DFT results

r²SCAN+U+rVV10 run on Cs3Fe2Br8 [C2/m] finished: NN Fe–Br separation = 2.39 Å, NN Cs–Br separation = 3.50 Å
r²SCAN+rVV10 run on CeRu2Ge2 [I4/mmm, #139] finished: signed spin polarisation of the current (majority +, minority −) = -34 %, √⟨v_F²⟩ = 3.61 10⁵ m/s, lowest Drude plasma frequency in any crystal direction = 2.50 eV, ρλ figure of merit = 18.1 10⁻¹⁶ Ω m², ρ0λ along the optimal transport axis = 9.9 10⁻¹⁶ Ω m², ρλ along the worst axis = 30.8 10⁻¹⁶ Ω m²
r²SCAN+rVV10 run on tantalum diselenide [P-6m2, #187] finished: crystallographic density Dx = 8.42 g/cm^3, energy relative to the most stable decomposition products = -68 meV atom⁻¹, total density of states (TDOS) at EF = 0.45 per eV per atom; vs expt.: density = 8.665 g/cm³ (4Ha)
PET-OMat-S (machine-learned potential) run on B3PAsSb [Cm] finished: lowest q = 0 optical phonon frequency ν_opt (minus sign if imaginary) = 149.4 cm^-1, mean phonon thermal conductivity κph at a temperature of 300 K = 135.0 W/m·K, average lattice thermal conductivity of the isotopically pure crystal at 300 K = 151.7 W/m·K
r²SCAN run on Sr4GeN4 [C2/c] finished: elastic constant C46 = -3.3 GPa
r²SCAN+rVV10 run on orthorhombic MgGeN2 [Pna21], (210) surface finished: γ_surf = 2.19 J m-2
r²SCAN+rVV10 run on amorphous Si29B27Al25Ge19 oxide (remark: a learned potential made the glass; this method failed its lab check; its conductivities tend to be low) finished: κAF at 100 K = 0.394 W/m·K, κAF at 150 K = 0.528 W/m·K, κAF at 200 K = 0.619 W/m·K, κAF at 250 K = 0.685 W/m·K, κAF at 400 K = 0.800 W/m·K, κAF at 500 K = 0.841 W/m·K
HSE12 run on VNb3 [P4/mmm, #123] finished: computed band gap Eg = 0.00 eV
LDA run on HfV3N4 [Pm-3m] finished: DOS near EF (about ±0.4 eV) = 0.865 states/eV per atom
r²SCANh run on Ba4Ta2O9 [P-62m] finished: V/N = 17.3 Å³ per atom; vs expt.: Ba4Ta2O9 (P63/m): volume = 17.83 Å³/atom (diffraction)
r²SCAN run on L12-ordered Pt3Cu finished: bulk modulus K = 246 GPa
r²SCAN with HSE06 band edges run on InPS4 [I-4, #82], Sn_In (remark: further charges may be stable) finished: emission FWHM at 300 K for hole capture in charge state -1 = 0.48 eV